Simulation summary

Y3Rh2IrSn3 in P-62m, #189 by r²SCAN -> CIELAB lightness 74, CIE 1976 a* coordinate -1, yellowness (b*) -1, C*_ab 2
interface of AlxGa1−xP (x = 0.75) with Al0.25Ga0.75As0.1875P0.8125 on GaP(001) by HSE06+SOC -> conduction band discontinuity ΔE_c (positive if higher in Al0.25Ga0.75As0.1875P0.8125) 0.302 eV, valence band discontinuity ΔE_v (positive if higher in Al0.75Ga0.25P) -0.456 eV, computed E_g(Al0.75Ga0.25P) 2.206 eV, computed E_g(Al0.25Ga0.75As0.1875P0.8125) 2.052 eV
Zr4CN3 in R-3m, at 9 GPa by LDA -> mean atomic volume 11 Å³/atom
Rh3PtSn2 in Pmc2_1, #26 by r²SCAN -> DOS at the Fermi level 0.59 per eV per atom
TiNb2MoN4 in Pmm2, #25 by rev-vdW-DF2 -> DOS within ~0.2 eV of E_F 0.219 states/eV per atom
(NbxSb1−x)2O5 (x = 0.25) in C2/c, #15, chemically disordered alloy by r²SCAN -> mean Nb–O NN distance 2.01 angstrom, mean Sb–O NN distance 2.00 angstrom
tetragonal Mo2B in I4/mcm, #140 by r2SCAN+rVV10 -> mean atomic volume 12 Å³/atom; vs experimental value: volume 12.15 Å³/atom (diffraction)
ZrSHCl in R3m, #160, -1.2% [1-100] uniaxial strain by r2SCAN+D3(BJ) -> min. optical phonon freq. at Γ (imag. as negative) 186.1 cm-1
Nb7Co6 in R-3m by r2SCAN+SOC -> MAE per unit volume 0.27 MJ/m³, magnetocrystalline anisotropy energy 0.053 meV per magnetic atom
ScAuAl2 in Cmcm by r2SCAN, from the Fermi surface -> direction-averaged plasma frequency 3.60 eV
TcPdAs6 in Pn-3, #201 by revTPSS -> mean atomic volume 20 Å³/atom
NaBeAs in P63/mmc, at 300 K by r²SCAN -> median MFP of heat-carrying phonons 29 nm, median speed of heat-carrying phonons 3.1 km s⁻¹, median phonon lifetime (heat-carrying modes) 9.2 ps
rock-salt NbC in Fm-3m, #225 by r²SCAN -> DOS at the Fermi level 0.35 per eV per atom
Mg2WO5 in Cmcm, electrons by r2SCAN+SOC -> peak thermoelectric power factor per relaxation time at room temperature 5.4 ×10¹⁰ W/(m K² s), peak thermoelectric power factor per relaxation time at 600 K 12 ×10¹⁰ W/(m K² s), peak thermoelectric power factor per relaxation time at 900 K 20 ×10¹⁰ W/(m K² s)
Sr14Al8Ge3(10-11) surface in R-3, #148, terminated by a half-occupied layer of Sr, with Sr beneath, from the bulk band edges by HSE -> CBM depth below vacuum 2.7 eV
P63/mmc Ti2GaC(0001) on Fdd2 Ba3P4(010) by r2SCAN+rVV10 with HSE06 band edges (remark: this method failed a lab check: a barrier's change between two metals on one substrate) -> n-type Schottky barrier 0.432 eV, p-type Schottky barrier 0.639 eV
Hf7ZrO16 in P-1, #2 by r²SCAN -> modulus of hydrostatic compression 192 GPa
LaAg5 in F-43m, #216 by vdW-DF -> min. optical phonon freq. at Γ (imag. as negative) 50.18 cm-1
Sc5PSe4 in I4/m, #87, +0.8% [100] uniaxial strain by r²SCAN -> c 5.422 angstrom, density 4.670 g/cm³, mean distance to the closest neighbouring atom 2.621 angstrom, d_min(Sc–first shell) 2.522 angstrom, longest Sc bond length in the first coordination shell 2.927 angstrom, mean transverse strain ε_trans -0.161 %
Na2Ti3O7 in P2_1/m, #11 by rev-vdW-DF2 -> mean atomic volume 12 Å³/atom; vs experimental value: volume 12.16 Å³/atom (diffraction)
ZrGa2 in Cmmm, #65 by r2SCAN+rVV10 -> B_0 113 GPa
C16H6O8Zn2(110) surface in C2/c, #15, O-terminated, with O and H beneath by r2SCAN+rVV10 -> surface formation energy 0.5 J/m^2
Hg7CdGa16O32 in P-43m by r²SCAN -> magnetic moment per atom 0.0 μB per atom
α-NaAlO2 by r²SCAN -> density 3.638 g/cm³, mean distance to the closest neighbouring atom 2.030 angstrom, lattice constant a 2.863 angstrom, c 15.81 angstrom, Na–neighbour distance averaged over the 6 closest atoms 2.325 angstrom; vs experimental value: density 3.61 g/cm³ (α-NaFeO2 type, high-pressure form, synthesised at 110 kbar and 900 C), a = 2.868, c = 15.88 Å (α-NaFeO2 type, high-pressure form, synthesised at 110 kbar and 900 C)